Crystal & Space group & System & experimental value & Functional & Remark & Result \\
\hline
cubic ordered PbTe0.25Se0.75 & Pm-3m, No. 221 & - & - & GGA-PBE & - & elastic Debye temperature 189.1 K \\
rhombohedral NaGeBr3 & R-3, No. 148 & - & - & r2SCAN+rVV10 & - & volume 30.4 Å³/atom \\
trigonal NaSrBiF6 & P3, No. 143 & - & - & r²SCAN & - & density 5.84 g/cm³; energy above competing phases -19 meV/atom; cohesive energy 4.42 eV/atom \\
monoclinic Zr3SnO8 & P2, No. 3 & - & - & r²SCAN & without LO-TO splitting & highest zone-center phonon frequency 759 cm-1 \\
L10 PtCd & - & - & - & r²SCAN & - & density 14.90 g/cm³; mean distance to the nearest neighbour 2.858 Å; lattice constant a 2.979 Å; mean distance from the Pt site to its 12 nearest neighbours 2.898 Å \\
HfTaTi2N4 & I-4m2 & - & - & r²SCAN & - & lowest optical phonon at the zone centre (negative if imaginary) 136.3 cm⁻¹ \\
rhombohedral ordered AgI0.5Br0.5 & R-3m, No. 166 & - & - & the study of doping limits (r2SCAN+rVV10, against HSE06's band edges) & - & n-type doping limit below the conduction-band bottom 1.01 eV \\
KFeF4 & Cmc21 & - & KFeF4 (Pmn21): volume = 15.11 Å³/atom (diffraction) & GGA-PBE & - & volume 15.8 Å³/atom \\
tetragonal TaZrCN & P4/mmm, No. 123 & (110) facet, thickness t = 9.0 Å & - & GGA-PBEsol & - & surface energy 1.73 J/m2 \\
LaCeTeF4 & P63mc & - & - & r2SCAN+U & - & computed least direct gap 1.46 eV \\
trigonal Ba2SrO2 & P-3m1, No. 164 & - & - & r²SCAN & - & net magnetic moment 0.00 μB/atom \\
fcc Ir & Fm-3m, No. 225 & - & electron–phonon coupling constant = 0.34 (by McMillan's formula) & GGA-PBEsol & - & electron-phonon coupling constant λ 0.398; electrons' mean free path at 300 K 9.118 nm \\
PbFCl-type SrFI & - & - & - & GGA-PBEsol & - & shear modulus (Hill average) 14.29 GPa; Young's modulus (Hill average) 34.49 GPa; elastic constant C11 66.26 GPa; elastic constant C12 12.78 GPa; elastic constant C13 13.91 GPa \\
KZr3AsS4 & Pmma & wavelength: 633, thickness: 10 & - & r2SCAN+rVV10 & - & least plasma energy over polarisations 0.07 eV; ratio of the second-greatest to the greatest of the three principal plasma energies 0.96; reflectance at 633 nm 20 %; plasmonic quality −ε1/ε2 at 633 nm 0.00; lightness L* 55; redness a* -4 \\
tetragonal Tl2HgSnSe4 & I-42m, No. 121 & - & band gap = 1.26 eV & mBJ & - & computed band gap in mBJ 1.02 eV \\
Y2O2(CO3) & Cmcm & - & - & r²SCAN & - & formation energy -3.06 eV/atom \\